First-principles data

Within HSE, C12H12FN5O3 in P-1 is found to have a computed least direct gap of 4.52 eV and a computed band gap with spin-orbit coupling of 4.47 eV.
Zn2SnS4 in I-4 was studied in HSE, where its computed least direct gap equals 2.58 eV and its computed band gap with spin-orbit coupling equals 2.56 eV.
Within r²SCAN, AlPO3 in R3 is found to have a computed least direct gap of 5.44 eV.
Sr7Ir4O19 in P-1 was studied in HSE, where its computed least direct gap equals 1.92 eV.
RbKAgAs in P21/m was studied in HSE, where its computed least direct gap equals 1.88 eV and its computed band gap with spin-orbit coupling equals 1.81 eV.
Within HSE, Zn2Te3O8 in C2/c is found to have a computed least direct gap of 4.83 eV, a density of 5.41 g/cm³ and an energy above competing phases of -11 meV/atom.
KLiNp2Br8 in P-1 was studied in HSE, where its computed least direct gap equals 3.18 eV.
Within GW (G₀W₀@HSE06), La2SnS5 in Pbam is found to have a computed least direct gap of 1.02 eV, a quasiparticle weight at valence top of 0.76, a quasiparticle weight at conduction bottom of 0.80, a computed band gap with spin-orbit coupling of 0.88 eV and a computed least direct gap with spin-orbit coupling of 1.02 eV.
Within HSE, SrCr(PO4)2 in P-1 is found to have a computed least direct gap of 1.79 eV.
Within r²SCAN+rVV10, Cs2TlCaCl5 in P4/mmm is found to have a computed least direct gap of 3.89 eV and a computed band gap with spin-orbit coupling of 3.60 eV.
Na2CeNpN4 in P2/m was studied in HSE, where its computed least direct gap equals 2.17 eV.
Within HSE, C36H36N2O3Zn in C2 is found to have a computed least direct gap of 2.67 eV and a computed band gap with spin-orbit coupling of 2.67 eV.
C11H7Cl2NS in P21 was studied in r²SCAN+rVV10, where its computed least direct gap equals 3.62 eV.
Within HSE, MnGa2Se4 in I-4 is found to have a computed least direct gap of 2.76 eV. In experiments on it, the optical gap is 2.5 eV (at 298 K, from a Tauc plot of absorption, on a single crystal).
NiInTiS3 in P21/m was studied in HSE, where its computed least direct gap equals 0.16 eV.
Within GW (G₀W₀@HSE06), C40 WSi2 is found to have a computed least direct gap of 0.95 eV, a quasiparticle weight at valence top of 0.79, a quasiparticle weight at conduction bottom of 0.80, a computed band gap with spin-orbit coupling of 0.29 eV and a computed least direct gap with spin-orbit coupling of 0.92 eV. Experiment gives WSi2 (hexagonal, P6222) a band gap of 0.4 eV (film, resistivity vs temperature).